DFT results

At the PBEsol level, Ba3SrCl4Br4 [No. 107] shows an incompressibility of 32 GPa.
According to r2SCAN, the As–vacancy complex (As(Si)–V(Si)) in 4H-silicon carbide [No. 186] (remark: As_Si–v_Si(0) can rearrange into a lower defect; As_Si–v_Si can rearrange into a lower defect) has an acceptor ionization energy (0/-1) of 1.48 eV.
At the r2SCAN+rVV10 level, the platinum(111)–tungsten disilicide (001) interface (remark: this method failed its lab check) shows a work of separation of 4.88 J m-2, a W_ad (capped at 2γ_metal) of 4.20 J m-2 and a contact angle of 0 degrees.
At the r2SCAN level, NbSi [No. 63] shows a niobium electric field gradient (V_zz) of -3.67 ×10²¹ V/m², an electric field gradient asymmetry η at the niobium nucleus of 0.71, a Nb quadrupolar coupling constant C_Q (absolute value) of 28.4 MHz, a highest NQR transition frequency for Nb of 4.53 MHz, a silicon electric field gradient (V_zz) of -0.77 ×10²¹ V/m² and an electric field gradient asymmetry η at the silicon nucleus of 0.38.
According to r2SCAN, Hf2RhPt [Pmc21] has a density of states at the Fermi level with spin-orbit coupling of 0.75 per eV per atom and an E_coh with spin-orbit coupling of 6.67 eV atom⁻¹.
According to r2SCAN, Ta2Ni3Pd4 [No. 12] has a 5d-projected local density of states at the Fermi level per eV per tantalum atom of 0.67, a 3d-projected local density of states at the Fermi level per eV per nickel atom of 0.60 and a 4d-projected local density of states at the Fermi level per eV per palladium atom of 0.19.
At the r2SCAN+rVV10 shifted to the HSE06 gap level, KVOCl4 [C2] shows a refractive index at 589 nm for light polarized along b of 1.96, a refractive index at 589 nm normal to the ab plane of 2.24 and a refractive index along the a axis at 589 nm of 2.37.
According to PBEsol, UCuAs2 [No. 129] (+1.5% biaxial strain in the (001) plane) has a D(E) averaged from about 0.2 eV below to about 0.2 eV above E_F of 1.676 states/eV per atom, a spin polarization near the Fermi level of 80.70 %, an energy relative to the unstrained structure of 3.726 meV atom⁻¹ and an average in-plane normal stress (+ tensile, − compressive) of 2.384 GPa.
According to r2SCAN, Co2In2Ga [Immm] has a reflectance at a wavelength of 450 nm of 47 %, a reflectance at a wavelength of 550 nm of 50 %, a reflectance at a wavelength of 633 nm of 51 % and a reflectance at a wavelength of 650 nm of 51 %.
At the r2SCAN level, the (0001) surface of Sc8MoB12O3 [No. 164] shows a surface formation energy of 2.12 J m-2.
When CoAsS (cobaltite, Pca21) is measured, the band gap is 0.6 eV (298 K). According to HSE06, CoAsS (cobalt sulfarsenide) [No. 61] has a theoretical band gap E_g of 1.71 eV.
At the r2SCAN + SOC level, electrons in the conduction band of orthorhombic scandium tungstate shows a thermopower S with 1e+18 carriers/cm³ at 300 K of -614 uV/K, a thermopower S with 1e+19 carriers/cm³ at 300 K of -416 uV/K, a thermopower S with 1e+20 carriers/cm³ at 300 K of -221 uV/K and a thermopower S with 1e+21 carriers/cm³ at 300 K of -63 uV/K.
At the r2SCANh level, Mg2Cr8Pd9Pt4Cu [No. 123] shows a theoretical band gap E_g of 0.00 eV.
According to r2SCAN, a neutral vacancy on the Ta sublattice in GdTaO4 (gadolinium tantalate) [No. 13] (Ta-rich) has an E_f of 15.21 eV.
According to r2SCAN, CaScO(BO3) [No. 62] has a vibrational free energy at 50 K of 87 meV atom⁻¹, a vibrational free energy at 100 K of 86 meV atom⁻¹, a vibrational free energy at 200 K of 79 meV atom⁻¹, a vibrational free energy at 298 K of 66 meV atom⁻¹, a vibrational free energy at 600 K of -7 meV atom⁻¹ and a vibrational free energy at 1000 K of -157 meV atom⁻¹.
According to r2SCAN, baddeleyite-type titanium dioxide has an average Ti vibrational frequency ω_av of 316 cm-1 and an average O vibrational frequency ω_av of 467 cm-1.
At the PET-OMat-S (machine-learned potential) level, TiFeNiAl [F-43m] shows a Voigt–Reuss–Hill shear modulus of 58.53 GPa, a Young's modulus (Voigt–Reuss–Hill average) of 157.2 GPa, an elastic stiffness c11 of 199.9 GPa, an elastic stiffness c12 of 150.8 GPa, an elastic stiffness c44 of 103.3 GPa and a Poisson's ratio from the Hill-averaged bulk and shear moduli of 0.343.
According to HSE06, Mo4ZrS10 [No. 164] (remark: doubtful: it includes the strain energy of another functional's geometry) has an E_f of -0.71 eV atom⁻¹.
At the r2SCAN+rVV10 level, the (221) surface of La3GaSe6 [No. 36] shows a surface formation energy of 0.61 J m-2.
At the PBEsol level, a neutral vacancy on the P sublattice in CaMgPO4F [No. 15] (48-atom cell) shows a total spin magnetic moment of the cell of 1 Bohr magnetons and a largest on-site spin moment of 0.358 Bohr magnetons.
At the HSE06 level, ScTaVO6 [No. 102] shows a theoretical band gap E_g of 2.78 eV.
Experiment gives CuAu (P4/mmm) a formation enthalpy of -18 kJ/mol (at 320 K, by liquid tin solution calorimetry). At the r2SCAN+rVV10 level, L10 CuAu shows an E_f of -0.06 eV atom⁻¹.
At the r2SCAN+U + SOC level, electrons in the conduction band of Ba2Ni3O8 [No. 12] (remark: The undoped crystal's own electrons and holes change the coefficient by 10 μV/K or more up to 10¹⁸ per cm³ at 600 K and up to 10¹⁹ at 900 K, and the second set's often at heavier doping and lower temperature too. Those values hang on the gap, and on giving electrons and holes the same relaxation time. HSE06 gives these bands a gap of 2.23 eV) shows a maximum power factor divided by relaxation time at 300 K of 13 ×10¹⁰ W/(m K² s), a maximum power factor divided by relaxation time at 600 K of 24 ×10¹⁰ W/(m K² s) and a maximum power factor divided by relaxation time at 900 K of 27 ×10¹⁰ W/(m K² s).
At the r2SCAN level, La4RuAg3 [Pmm2] (remark: without LO-TO splitting) shows a maximum zone-center phonon frequency (no LO-TO splitting) of 151 cm-1.